* alpha-elemental boron (space group R-3m), -2% biaxial strain in the (0001) plane: PBEsol lowest optical phonon frequency at Γ (imaginary shown as negative) 487.8 1/cm, average κL at room temperature 129.1 W/m-K, in-plane (⊥ c) lattice thermal conductivity at room temperature 104.2 W/m-K, κL along the c axis at room temperature 178.8 W/m-K, isotropic average of the lattice thermal conductivity tensor at room temperature in the absence of isotopic disorder 151.9 W/m-K [measured: unstrained B (phase not stated): thermal conductivity = 27 W/(m K) (300 K), thermal conductivity = 28.6 W/(m K) (polycrystal, 293 K); unstrained B (β, R-3m): thermal conductivity = 0.27 W/(cm K) (single crystal, 290 K, averaged over crystal directions)]
* cubic tripotassium bismuthide: PBEsol lowest optical phonon frequency at Γ (imaginary shown as negative) 53.97 1/cm
* boron thiophosphate (space group I-4): MACE-MPA-0 (machine-learned potential) lowest optical phonon frequency at Γ (imaginary shown as negative) 114.7 1/cm
* cubic cadmium(II) telluride, -2% biaxial strain in the (001) plane: PET-MAD-S 1.6 (machine-learned potential) lowest optical phonon frequency at Γ (imaginary shown as negative) 136.1 1/cm
* TaNb4N5 (space group R-3m): SevenNet-0 (machine-learned potential) lowest optical phonon frequency at Γ (imaginary shown as negative) 50.42 1/cm
* InAuPtSn (space group P3m1): PBEsol lowest optical phonon frequency at Γ (imaginary shown as negative) 72.57 1/cm, 300 K lattice-scattering resistivity in the basal plane 7.992 μΩ cm, phonon-induced electrical resistivity in the c direction at room temperature 22.96 μΩ cm, EPC constant λ 0.462, 300 K electron mean free path 10.67 nm
* RhCuAl2 (space group P4/mmm): PBE lowest optical phonon frequency at Γ (imaginary shown as negative) 124.9 1/cm
* cubic Na3SbSe4 (space group I-43m): PBEsol lowest optical phonon frequency at Γ (imaginary shown as negative) 59.80 1/cm
* cubic rhenium(VI) oxide, -2.25% uniaxial strain along [110]: PBEsol lowest optical phonon frequency at Γ (imaginary shown as negative) 360.0 1/cm, EPC constant λ 0.186, 300 K electron mean free path 28.22 nm
* C, sheet, +2% uniaxial strain in its plane, at right angles to a shortest lattice vector: LCBOP (force field) lowest optical phonon frequency at Γ (imaginary shown as negative) 825.4 1/cm
* dipotassium sulfide (space group Fm-3m): PBEsol lowest optical phonon frequency at Γ (imaginary shown as negative) 126.7 1/cm, average κL at room temperature 3.738 W/m-K, isotropic average of the lattice thermal conductivity tensor at room temperature in the absence of isotopic disorder 3.764 W/m-K
* hexagonal La2O3 (space group P-3m1), at 4 GPa: PET-OMAD-S (machine-learned potential) (remark: doubtful: it relaxed to a cell whose proportions differ from the given one's by over 8%) lowest optical phonon frequency at Γ (imaginary shown as negative) 115.1 1/cm
* zirconium silicon sulfide (space group P4/nmm), +2.4% biaxial strain in the (001) plane, other dimensions held: PBE lowest optical phonon frequency at Γ (imaginary shown as negative) 117.0 1/cm
* CaCu5-type SrCu5 (space group P6/mmm): PBEsol lowest optical phonon frequency at Γ (imaginary shown as negative) 83.52 1/cm
* fluorite-type strontium dichloride (space group Fm-3m), +3% biaxial strain in the (001) plane, other dimensions held: PET-OMat-S (machine-learned potential) lowest optical phonon frequency at Γ (imaginary shown as negative) 104.2 1/cm
* NbWAl6 (space group Cmmm): PBEsol lowest optical phonon frequency at Γ (imaginary shown as negative) 74.95 1/cm, EPC constant λ 0.780, 300 K electron mean free path 3.451 nm
* Sn3Sb2 (space group P-3m1): PBEsol lowest optical phonon frequency at Γ (imaginary shown as negative) 39.01 1/cm
* Mn3FeGe4 (space group R3): MACE-MPA-0 (machine-learned potential) lowest optical phonon frequency at Γ (imaginary shown as negative) 104.7 1/cm
* ScYGaN3 (space group P3m1): PBEsol lowest optical phonon frequency at Γ (imaginary shown as negative) 93.54 1/cm, ⟨ε∞⟩ 9.818, average κL at room temperature 5.216 W/m-K, in-plane (⊥ c) lattice thermal conductivity at room temperature 5.864 W/m-K, κL along the c axis at room temperature 3.918 W/m-K, isotropic average of the lattice thermal conductivity tensor at room temperature in the absence of isotopic disorder 5.226 W/m-K
* TaIrS4 (space group Pmn21): PET-OMat-S+D3(BJ) (machine-learned potential) lowest optical phonon frequency at Γ (imaginary shown as negative) 21.24 1/cm
* TaIrNiAl (space group P4mm): r2SCAN lowest optical phonon frequency at Γ (imaginary shown as negative) 126.8 1/cm
* δ-titanium(II) hydride: CHGNet 0.3.0 (machine-learned potential) lowest optical phonon frequency at Γ (imaginary shown as negative) 599.8 1/cm
* Zn2SeTe (space group P-4m2), at 2 GPa: PBEsol lowest optical phonon frequency at Γ (imaginary shown as negative) 55.94 1/cm, average κL at room temperature 13.14 W/m-K, in-plane (⊥ c) lattice thermal conductivity at room temperature 13.58 W/m-K, κL along the c axis at room temperature 12.28 W/m-K, isotropic average of the lattice thermal conductivity tensor at room temperature in the absence of isotopic disorder 13.70 W/m-K
* GaAl2P2Sb (space group I-4m2): PBEsol lowest optical phonon frequency at Γ (imaginary shown as negative) 70.50 1/cm
* TiSiC2 (space group P3m1): PET-MAD-S 1.6 (machine-learned potential) lowest optical phonon frequency at Γ (imaginary shown as negative) 236.3 1/cm
* zinc aluminate spinel: PBEsol lowest optical phonon frequency at Γ (imaginary shown as negative) 188.6 1/cm, average κL at room temperature 29.07 W/m-K, isotropic average of the lattice thermal conductivity tensor at room temperature in the absence of isotopic disorder 29.88 W/m-K [measured: thermal conductivity = 27.3 W/(m K) (ceramic, 97.0% dense, xenon flash)]
* CoMoSi4 (space group P4/mmm): MACE-MPA-0 (machine-learned potential) lowest optical phonon frequency at Γ (imaginary shown as negative) 136.7 1/cm
* RbO3Br (space group R3m): PET-OMAD-S (machine-learned potential) lowest optical phonon frequency at Γ (imaginary shown as negative) 71.84 1/cm
* rutile tin(IV) oxide: PBEsol lowest optical phonon frequency at Γ (imaginary shown as negative) 103.1 1/cm, average κL at room temperature 37.74 W/m-K, in-plane (⊥ c) lattice thermal conductivity at room temperature 31.85 W/m-K, κL along the c axis at room temperature 49.52 W/m-K, isotropic average of the lattice thermal conductivity tensor at room temperature in the absence of isotopic disorder 39.77 W/m-K [measured: thermal conductivity = 0.29 W/(cm K), or 29 W/(m K), thermal conductivity = 55 W/(m K) (rutile, in the basal plane), thermal conductivity = 98 W/(m K) (along c, 300 K)]
* rock-salt titanium(III) nitride (space group Fm-3m), -2.4% uniaxial strain along [110]: PBE lowest optical phonon frequency at Γ (imaginary shown as negative) 495.9 1/cm
* CdSnS2 (space group P-6m2): PET-MAD-S 1.6 (machine-learned potential) lowest optical phonon frequency at Γ (imaginary shown as negative) -78.14 1/cm
* HfTaCo6Al4 (space group Pmm2): PET-OMat-S (machine-learned potential) lowest optical phonon frequency at Γ (imaginary shown as negative) 101.6 1/cm